Computed values

According to GGA-PBEsol, Al₃InAg [#107] has a V/N of 19.3 A^3/atom. According to r2SCAN+rVV10, C6H38B2MgN18 [R-3] has an electron effective mass mn* (density of states) of 1.6 m_e, a NC (300 K) of 5.1e+19 cm^-3, a gap to the next-higher conduction band of 0.30 eV, a hole effective mass of 8.0 m_e, a density of states effective mass of holes of 7.6 m_e and an effective valence band density of states (300 K) of 5.2e+20 cm^-3. At the r²SCAN level, TaPa₂AlN₆(112̄) surface [#14] shows a surface energy σ of 1.55 J m-2. At the r2SCAN+rVV10 level, NiTaTe₂ [#53] shows a free-carrier plasma energy without interband screening of 2.01 eV, an unscreened plasma energy (minimum over polarisation directions) of 1.13 eV, a solar absorptance of an opaque sample of 58 %, a VLT (10 nm film) of 32 % and an average interband ε₂ between 800 and 2500 nm of 11. According to r2SCAN + spin-orbit coupling, holes in BaMg2Ti2O7 [Imm2] has a maximum power factor divided by relaxation time at 300 K of 14 ×10¹⁰ W/(m K² s), a maximum power factor divided by relaxation time at 600 K of 27 ×10¹⁰ W/(m K² s) and a maximum power factor divided by relaxation time at 900 K of 39 ×10¹⁰ W/(m K² s). According to r²SCAN, Y3PtIn3Sn2 [P-62m] has an average interband ε₂ between 800 and 2500 nm of 18. At the r2SCAN with the coupling to phonons level, InRhZr [#189] shows a r2SCAN Sommerfeld coefficient of 12.56 mJ/(mol K²). At the r²SCAN level, AlZn₃Ca₃ [#63] shows a V/N of 23.8 A^3/atom. According to r2SCAN+rVV10, a cubic CdF₂(111)/tetragonal ScPO₄(100) junction has a separation work of 1.09 J m-2, a shortest film–substrate distance of 1.99 Å and a potential step due to the interface dipole of -0.300 eV. At the r²SCAN level, CaYPuO6 [P-31c] shows a μ0M of 0.088 T. According to r2SCAN+U, VTiO₄ [#20] has a per-atom electron population of the occupied Ti(3d) states of 1.9, a normalized first moment of the occupied Ti 3d projected density of states about the VBM of -4.76 eV, a per-atom electron population of the occupied V(3d) states of 2.9, a normalized first moment of the occupied V 3d projected density of states about the VBM of -3.77 eV, a per-atom electron population of the occupied O(2p) states of 4.9 and a normalized first moment of the occupied O 2p projected density of states about the VBM of -3.95 eV. According to r2SCANh, rock-salt yttrium mononitride has a V/N of 14.6 A^3/atom. Experimentally, it has a volume of 14.50 Å³/atom (diffraction). At the r2SCAN+U level, MoSnF₆ [#2] shows a Vzz(Sn) of -5.88 ×10²¹ V/m², a quadrupole asymmetry parameter for tin of 0.18, a Vzz(Mo) of -15.0 ×10²¹ V/m², a quadrupole asymmetry parameter for molybdenum of 0.08, an absolute value of eQV_zz/h at the molybdenum nucleus of 7.98 MHz and a position of the highest-frequency peak in the molybdenum NQR spectrum of 2.39 MHz. At the GW (G0W0 from r2SCAN) level, calcium hexafluoroplatinate (CaPtF₆) [#148] shows a calculated Eg of 7.10 eV. At the r2SCAN shifted to the HSE06 gap level, mercuric sulfate (HgSO₄) [#31] shows an index of refraction along a at a wavelength of 589 nm of 1.93, a refractive index at 589 nm for light polarized along b of 1.84 and a refractive index for 589 nm light polarised parallel to the c-axis of 1.86. As measured, HgSO4 (Pmn21) has a refractive index of 1.81 (at 589 nm, middle principal value). According to optB88-vdW, RhIrY₂ [#123] has a density of electronic states g(E) within roughly 0.4 eV on either side of the Fermi level of 0.445 states/eV per atom. According to r²SCAN, Cu3Ni3Te8 [R-3m] has a calculated SOC-corrected band gap of 0.00 eV. At the r2SCAN+U level, 6H-WCr₂Ba₃O₉ [#194] (at 600 kelvin) shows a lattice thermal conductivity (κl) along [100] of 3.1 W m-1 K-1, a LTC along the b-axis of 3.1 W m-1 K-1 and a LTC along the c-axis of 3.6 W m-1 K-1. According to r2SCAN + spin-orbit coupling, LuTlP₂S₆ [#4] has a r2SCAN band gap with spin-orbit coupling of 2.55 eV. According to r²SCAN, CuRh₂Mo [#139] has a per-atom electron population of the occupied Mo(4d) states of 5.1, an occupied Mo 4d band center relative to the Fermi level of -3.24 eV, a per-atom electron population of the occupied Rh(4d) states of 8.2, an occupied Rh 4d band center relative to the Fermi level of -3.09 eV, a per-atom electron population of the occupied Cu(3d) states of 9.6 and an occupied Cu 3d band center relative to the Fermi level of -3.10 eV. According to rev-vdW-DF2, ordered RbCl₀.₂I₀.₈ [#71] has a calculated Eg of 3.66 eV. At the r2SCAN+U level, MnNiCa₂O₆ [#149] shows a mn* parallel to the (001) plane of 4.9 m_e and an electron effective mass me* along the c direction of 2.3 m_e. According to r²SCAN, Ba2Au4In3Sn [P-4m2] has a width of the energy range where the principal components of Re ε differ in sign of 0.00 eV and an average interband ε₂ between 800 and 2500 nm of 39. According to GGA-PBEsol, In₂ScN₃ [#164] (-0.75% isotropic strain within the (0001) plane) (remark: doubtful) has an εs of 37.9.